Simulation summary

Ca2RhTiO6 (P2_1/c, No. 14) by r2SCAN meta-GGA => vibrational contribution to the entropy at 50 K 6 J/(mol K), vibrational contribution to the entropy at 100 K 37 J/(mol K), vibrational contribution to the entropy at 200 K 118 J/(mol K), vibrational contribution to the entropy at 298 K 189 J/(mol K), vibrational contribution to the entropy at 600 K 342 J/(mol K), vibrational contribution to the entropy at 1000 K 465 J/(mol K)
Co5Ni7 (Cmmm, No. 65) by r2SCAN meta-GGA => ΔE_hull 19 meV per atom, cohesive energy 4.69 eV per atom, DOS(EF) 0.80 per eV per atom, γ_bare 22.6 mJ/(mol K²), calculated density 9.22 g/cm3
Ce2Si2IBr (P3m1, No. 156) by r2SCAN+rVV10 => ΔE_hull 1 meV per atom, cohesive energy 4.84 eV per atom, DOS(EF) 0.42 per eV per atom, γ_bare 5.88 mJ/(mol K²), calculated density 5.38 g/cm3, formation energy with SOC -1.286 eV per atom
Ti12NiAl3 (P4/mmm, No. 123) by r2SCAN meta-GGA => ΔE_hull 61 meV per atom, cohesive energy 4.69 eV per atom, DOS(EF) 1.02 per eV per atom, γ_bare 38.6 mJ/(mol K²), calculated density 4.56 g/cm3
CaGe (Cmcm, No. 63) by DFT (PBEsol) => softest optical mode frequency at q = 0 (negative if unstable) 93.47 cm^-1, orientation-averaged linear thermal expansion coefficient αL(300 K) 15.20 10⁻⁶/K, thermodynamic Grüneisen parameter γth at 300 K 1.392, Cp (300 K) 49.08 J/(mol K), 298.15 K entropy 70.24 J/(mol K)
Ti3MoCN (Amm2, No. 38) by PBEsol+DMFT => Sommerfeld coefficient 9.108 mJ/(mol K²)
AlTi4N3 MAX phase by r2SCAN meta-GGA => constant-volume heat capacity (Cv, 50 K) 7.2 J/(mol K), constant-volume heat capacity (Cv, 100 K) 44.8 J/(mol K), constant-volume heat capacity (Cv, 200 K) 112.0 J/(mol K), constant-volume heat capacity (Cv, 298 K) 148.8 J/(mol K), constant-volume heat capacity (Cv, 600 K) 184.0 J/(mol K), constant-volume heat capacity (Cv, 1000 K) 193.6 J/(mol K); vs experiment: heat capacity 150 J/(mol K) (298 K)
bcc Fe (Im-3m) by r2SCAN meta-GGA => ΔE_hull 0.0 meV per atom, cohesive energy 4.67 eV per atom, DOS(EF) 0.73 per eV per atom, γ_bare 1.72 mJ/(mol K²), calculated density 7.87 g/cm3; vs experiment: cohesive energy 416.3 kJ/mol (enthalpy of atomization), Sommerfeld coefficient 5 mJ/(mol K²) (bcc), density 7.9 g/cm³ (α bcc)